Computed values

| crystal | symmetry | case | theory | remark | result | lab value |
|---|---|---|---|---|---|---|
| La2O4 | Immm | at 300 K | r²SCAN | - | wavenumber below which vibrational modes carry 50% of the heat current 71 cm-1; wavenumber below which vibrational modes carry 90% of the heat current 262 cm-1 | - |
| Sr3Ni2O5 | Immm | - | r2SCAN+U | - | highest longitudinal-optic (LO) polar mode frequency 670 cm-1 | - |
| glassy Si–C–H (41 at.% Si, 27 at.% C and 32 at.% H, ρ = 2.045 g/cm³) | - | - | r2SCAN+rVV10 | a learned potential made the glass; the alloy has partly unmixed; this method failed its lab check; its conductivities tend to be low | 100 K thermal conductivity by the Allen-Feldman (AF) method 0.296 W/(m K); 150 K thermal conductivity by the Allen-Feldman (AF) method 0.429 W/(m K); 200 K thermal conductivity by the Allen-Feldman (AF) method 0.524 W/(m K); 250 K thermal conductivity by the Allen-Feldman (AF) method 0.593 W/(m K); 400 K thermal conductivity by the Allen-Feldman (AF) method 0.712 W/(m K); 500 K thermal conductivity by the Allen-Feldman (AF) method 0.752 W/(m K) | - |
| MnFeB | Pnma | - | r²SCAN | - | magnetic polarization J 1.89 T; spin polarization at the Fermi level 37 % | - |
| Zr4GeSi(101) surface | P4/mcc | 8.3 Å film | LDA | - | DOS within ~0.2 eV of EF 0.892 states/eV per atom | - |
| 2H-BaNiO3 | P63/mmc | - | r²SCAN | - | volume 13.2 Å³ per atom | volume = 13.20 Å³/atom (diffraction) |
| Sm2Ti2O5S2 | I4/mmm | F on S's site, in the growth that favours it most | r2SCAN with HSE06 band edges | - | formation energy ΔEf with the Fermi level at the center of the bandgap -0.57 eV | - |
| ScRbTe2 | P63/mmc | +0.8% biaxial strain in the (0001) plane | r²SCAN | - | static εr 14.0 | - |
| In4SSe | C2/m | - | rVV10 | - | DOS within ~0.2 eV of EF 0.262 states/eV per atom; Hill shear modulus 12.52 GPa; Young's modulus (Voigt–Reuss–Hill average) 32.33 GPa; Poisson's ratio νH in the Hill approximation 0.291; polycrystalline longitudinal sound velocity 2.779 km s⁻¹; transverse sound velocity vt of the polycrystalline aggregate 1.509 km s⁻¹ | - |
| Ga3InPSb3 | P3m1 | +2% uniaxial strain along [0001], other dimensions held | GAM | - | lowest Γ-point phonon frequency excluding acoustic modes (imaginary reported as negative) 35.49 cm-1 | - |
| K2TeSe2 | Cmc21 | - | r2SCAN+rVV10 | - | calculated direct band gap with SOC 1.02 eV | - |
| CuGaS2 (110)/BaF2 (110) interface | - | - | r2SCAN+rVV10 | - | work per unit area to separate the interface into two free surfaces 0.473 J m⁻²; minimum distance across the interface d_min 1.82 Å; potential step due to the interface dipole 1.77 eV | - |
| AlZr3 | Pm-3n | spin-orbit: if heavy | r2SCAN with the coupling to phonons | - | r2SCAN electronic specific heat coefficient γ, including any spin-orbit correction 23.15 mJ/(mol K²) | - |
| corundum-type indium oxide | R-3c | - | r²SCAN | - | crystal density 7.23 g/cm^3; E_compound − E_competing phases 21 meV/atom; E_coh 4.49 eV atom⁻¹ | density = 7.311 g/cm³ (hexagonal); In2O3 (Ia-3): cohesive energy = 4.49 eV per atom |
| ScNiAg2F7 | Imm2 | - | r2SCAN+U | - | unsigned quadrupole coupling constant (QCC) of Sc 11.5 MHz; highest NQR transition frequency for Sc 2.42 MHz | - |
| SmDyEr2N4 | P2/m | - | r²SCAN | 4f levels left out | ΔE_hull 17 meV/atom; crystal density 9.95 g/cm^3 | - |
| Y5PSe4 | I4/mmm | - | r²SCAN | - | bulk resistivity times mean free path along the axis where the product is largest 32.3 ×10⁻¹⁶ Ω m² | - |
| Cu2Nd2O5 | Pbam | - | r²SCAN | - | constant-volume specific heat (Cv, 298 K) 0.376 kJ/(kg K) | - |
| NiAgNa2F6 | P21/c | - | r2SCAN+U | - | net magnetization 0.10 μ_B/atom | - |
| rocksalt holmium monoselenide | Fm-3m | - | r²SCAN | - | 1D u_rms(Ho) at 298 K 0.099 Å; 1D u_rms(Se) at 298 K 0.085 Å | - |
| HfH2/4H-SiC (000-1) contact | - | - | r2SCAN with HSE06 band edges | this method failed its lab check | n-type SBH 1.68 eV; p-type SBH 1.46 eV | - |
| BiBaBS4 | C2/m | - | r²SCAN | has imaginary modes | most imaginary phonon frequency -34 cm-1; maximum phonon frequency 919 cm-1; ωLO,max at Γ 916 cm-1 | - |
| Ga2PAs | C2/m | - | r²SCAN | - | unit cell dimension a 13.18 Å; unit-cell edge length b 3.926 Å; c lattice constant 6.801 Å; crystal density 4.701 g/cm^3; mean nearest-neighbour distance 2.355 Å; conventional unit-cell parameter β 99.86 ° | - |
| TlNbHf2 | Cmcm | - | HSE06 | - | calculated energy band gap 0.00 eV | - |
| Au | I4/mmm | - | r²SCAN | - | enthalpy of formation 0.01 eV atom⁻¹ | - |
| Bi2Li4O5 | P-1 | - | HSE06 | - | calculated Eg^dir 3.59 eV; calculated energy gap including spin-orbit interaction 3.47 eV | - |
| Al2Cu3Ca | P6/mmm | - | r²SCAN | - | L* 78; color coordinate a* 4; CIELAB b* 2; metric chroma C*ab 4 | - |
| Cr10BaS16(010) surface | P-1 | terminated by 2 S over BaCr2, from the bulk band edges | r²SCAN | - | surface ionization potential 6.16 eV | - |
| Au5NiAs | P4/mmm | - | r²SCAN | - | unit cell dimension a 4.044 Å; c lattice constant 7.588 Å; crystal density 14.97 g/cm^3; mean nearest-neighbour distance 2.758 Å | - |
| Ge3SiTe4 | R3m | - | r2SCAN+rVV10 | - | crystal density 5.88 g/cm^3; E_compound − E_competing phases 106 meV/atom; E_coh 3.34 eV atom⁻¹ | - |
| Pd3Se2 | R32 | (0001) surface, 10.4 Å film | optB88-vdW | - | DOS within ~0.2 eV of EF 0.727 states/eV per atom | - |
| K2SiH6 | P-3m1 | - | LDA | - | lowest Γ-point phonon frequency excluding acoustic modes (imaginary reported as negative) 125.9 cm-1; ⟨ε∞⟩ 3.668; orientationally averaged refractive index in the long-wavelength limit 1.915; refractive index difference ne − no -0.063 | - |